At the optB86b-vdW level, strontium monoxide (SrO) (P63/mmc) shows a calculated density of 5.02 g/cm^3 and a ΔE vs. competing phases of 150 meV atom⁻¹. Experiment gives SrO (cubic, Fm-3m) a density of 5.1 g/cm³ (298 K).
At the PBEsol, harmonic level, PrAg2Zn (Fm-3m) shows a lowest non-acoustic phonon frequency at Γ using the PBEsol functional (negative values denote imaginary modes) of 70 1/cm, an ω_max(Γ) (PBEsol, no NAC) of 151 1/cm, a lowest cell-doubling zone-boundary phonon frequency from PBEsol (imaginary frequencies given as negative) of -45 1/cm, a frequency of the strongest phonon instability calculated with PBEsol (imaginary shown as negative, 0 if no mode is unstable) of -45 1/cm and a PBEsol highest phonon frequency ω_max of 153 1/cm.
At the DFT (r2SCAN) level, plumbous oxide (PbO) (P213) shows a modulus of rigidity of 18.2 GPa and an elastic modulus of 46 GPa.
At the r2SCAN+rVV10 level, Zr2MoO6 (P-1) shows a largest atom-resolved magnetic moment of 0.61 μ_B, a μ_0M_s of 0.00 T and an energy of the lowest non-ferromagnetic order relative to the ferromagnetic state of -57 meV per magnetic atom.
At the DFT (PBEsol) level, MoAu3 (Fm-3m) (remark: not the ground state; doubtful: the cell and its end members may not have kept one structure) shows a mixing energy relative to Mo and Au in the Im-3m structure of 341.9 meV atom⁻¹.
At the non-SCC DFTB (tight binding) level, w-boron nitride (shear strain of +1.5% between the [11-20] and [0001] directions) shows a hole effective mass (harmonic mean over directions) of 0.800 mₑ, a strain energy E_s of 1.256 meV atom⁻¹ and a shear component of the stress tensor of 4.211 GPa.
According to a test of r2SCAN+U's magnetic order (no splitting calculated), CoCrO(PO4) (Imma) has a HSE06 mean altermagnetic band splitting of 0.000 eV.
At the rev-vdW-DF2 level, an atomically thin sheet of Sb2SeTe2 (R3m) (layer count 2) shows an energy of cleavage of 0.4 J m-2.
At the r2SCAN+rVV10 level, Tl2Y2SnS5 (R3m) shows a calculated density of 5.60 g/cm^3, a ΔE vs. competing phases of 25 meV atom⁻¹ and an E_coh of 4.69 eV/atom.
At the DFT (PBEsol) level, cubic zinc telluride shows a computed bandgap of 1.2 eV. Experimentally, ZnTe (F-43m) has a band gap of 2.26 eV (cubic, 300 K).
According to DFT (PBEsol), LiBSiO4 (I-4) (-0.8% biaxial strain in the (001) plane) has a strain component in the direction normal to (001) of 0.708 %.
At the DFT (r2SCAN) level, YFeC2 (Amm2) shows a calculated density of 5.63 g/cm^3, a ΔE vs. competing phases of 28 meV atom⁻¹, an E_coh of 6.29 eV/atom and a D(E_F) of 0.04 per eV per atom.
At the DFT (r2SCAN) level, B3 beryllium selenide (remark: without LO-TO splitting) shows an ω_max(Γ) of 493 1/cm. As measured, BeSe (F-43m) has a highest zone-centre phonon of 501 cm⁻¹ (film, Raman scattering).
At the DFT (LDA) level, NiOsAl2 (P4/mmm) shows a volume per atom of 12 Å3/atom.
According to DFT (r2SCAN), RbGaH4 (I41/amd) has a volume per atom of 16 Å3/atom.
According to SevenNet-l3i5+D3(BJ) (machine-learned potential), zinc silicon nitride (ZnSiN2) (R3m) has a K_0 of 197 GPa.
At the DFT (PBEsol) level, LaSi2Ge2 (P-3m1) shows an E_form of -0.3 eV/atom.
At the RPBE level, tetragonal PdO (P42/mmc) (at 10 GPa) shows a minimum optical phonon frequency ω_min at the Γ point (imaginary modes negative) of 151.5 1/cm.
According to DFT (PBE), InScN2 (P3m1) has a minimum optical phonon frequency ω_min at the Γ point (imaginary modes negative) of 120.2 1/cm, a mean clamped-ion dielectric constant of 6.916 and an isotropically averaged refractive index n(λ → ∞) of 2.630.
At the DFT (r2SCAN) level, europium hydride chloride (EuHCl) (P4/nmm) shows a magnetization M of 2.3 μ_B/atom.
According to r2SCAN+U, MnPd2F7 (P21) has a largest atom-resolved magnetic moment of 3.34 μ_B, a μ_0M_s of 0.00 T and an energy of the lowest non-ferromagnetic order relative to the ferromagnetic state of -52.5 meV per magnetic atom.
According to DFT (r2SCAN), La3RuN (Pnma) has a current spin polarization P (majority minus minority) of 0.0 %, a ħω_p (minimum over directions) of 1.83 eV, a free-carrier plasma frequency along the direction where it is highest of 2.64 eV, a resistivity–mean free path product of 29.8 10⁻¹⁶ Ω m², a best-axis ρλ product of 23.8 10⁻¹⁶ Ω m² and a resistivity × electron MFP, worst axis of 46.7 10⁻¹⁶ Ω m².
According to DFT (r2SCAN), lithium selenoindate (LiInSe2) (Pmc21) (without spin polarization) has an E_form of -1.0 eV/atom.
According to r2SCAN with independent particles and G0W0's gap, at long wavelengths, BaAlH5 (Pna21) (gap: G0W0, wavelength: 589, thickness: 500) has an independent-particle refractive index in the long-wavelength limit of 1.94 and a long-wavelength birefringence in the independent-particle approximation of 0.010.